Formula & Space group & Case & Functional & Remark & Result & experiment \\
\hline
orthorhombic Na$_{2}$AgSb & No. 63 & - & DFT (r2SCAN) & - & lattice constant a 9.230 Å; lattice constant b 7.911 Å; lattice constant c 5.752 Å; density 4.359 g/cm³; mean distance to the nearest neighbour 2.944 Å & a = 9.292, b = 7.903, c = 5.773 Å (diffraction, on the paper's own axes) \\
Li2O & Fm-3m & interstitial Cu & DD-RSH-CAM & - & transition level above valence band (0/-1) 8.05 eV; transition level below conduction band (0/-1) 1.07 eV & - \\
NaLi2BrI2 & I4/mmm & at 2 GPa & DD-r2SCANH & - & theoretical band gap 6.7 eV & - \\
Ba2ScPd4Sb3 & P-4m2 & neutral Ba vacancy, 30-atom cell & DFT (r2SCAN) & - & mean outward shift of the defect site's first shell of neighbours -0.035 Å; largest shift of a host atom 0.194 Å & - \\
TiTaGaAl & Pmmm & - & hybrid DFT (HSE06) & - & transverse speed of sound in a polycrystal 3.104 km/s; elastic Debye temperature 408.1 K & - \\
trigonal Rb$_{3}$AcBi$_{2}$O$_{6}$ & No. 164 & - & DFT (r2SCAN) & - & energy above hull 0.0 meV/atom; cohesive energy 4.23 eV/atom; density 6.03 g/cm³; formation energy with spin-orbit coupling -1.894 eV/atom & - \\
CuGa2AsS2 & I-4m2 & electrons & r2SCAN + spin-orbit coupling & The undoped crystal's own electrons and holes change the coefficient by 10 μV/K or more up to 10¹⁸ per cm³ at 600 K and up to 10¹⁹ at 900 K, and the second set's often at heavier doping and lower temperature too. Those values hang on the gap, and on giving electrons and holes the same relaxation time. r2SCAN usually makes a gap too narrow. HSE06 gives these bands a gap of 1.14 eV & Seebeck coefficient at 900 K (doping 1e+18 per cm³) -157 μV/K; Seebeck coefficient at 900 K (doping 1e+19 per cm³) -189 μV/K; Seebeck coefficient at 900 K (doping 1e+20 per cm³) -106 μV/K & - \\
monoclinic AgCd$_{3}$PS$_{6}$ & No. 9 & - & DFT (r2SCAN) & - & hole mass (along b) 0.93 m_e; hole mass (along c) 2.9 m_e; hole mass (normal to the bc plane) 4.5 m_e & - \\